Computed values

a hybrid's calculation of manganese's light (HSE06 ΔSCF on r²SCAN+U's structure, scaled to measurement) predicts that the barium magnesium fluoride Ba₂MgF₆ [I4/mmm] has a Mn²⁺ emission energy of 1.984 eV.
a hybrid's calculation of manganese's light (HSE06 ΔSCF on r²SCAN+U's structure, scaled to measurement) predicts that BaCa₂Zn₃Te₂O₁₂ [I4₁/acd] has a Mn²⁺ emission energy of 2.28 eV.
a hybrid's calculation of manganese's light (HSE06 ΔSCF on r²SCAN+U's structure, scaled to measurement) gives RbMgBO₃ [C2/m] a Mn²⁺ emission energy of 2.19 eV.
a hybrid's calculation of manganese's light (HSE06 ΔSCF on r²SCAN+U's structure, scaled to measurement) gives the calcium cadmium tantalum oxide Ca₃CdTa₄O₁₄ [R3̄m] a Mn²⁺ emission energy of 2.3 eV.
a hybrid's calculation of manganese's light (HSE06 ΔSCF on r²SCAN+U's structure, scaled to measurement) predicts that MgGa2SiN4 [I-42m] has a Mn²⁺ emission energy of 1.88 eV.
a hybrid's calculation of manganese's light (HSE06 ΔSCF on r²SCAN+U's structure, scaled to measurement) gives Ca2Ge3O8 [C2/m] a Mn²⁺ emission energy of 2.091 eV.
a hybrid's calculation of manganese's light (HSE06 ΔSCF on r²SCAN+U's structure, scaled to measurement) predicts that Ca(BF₄)₂ [P2₁/c] has a Mn²⁺ emission energy of 2.55 eV.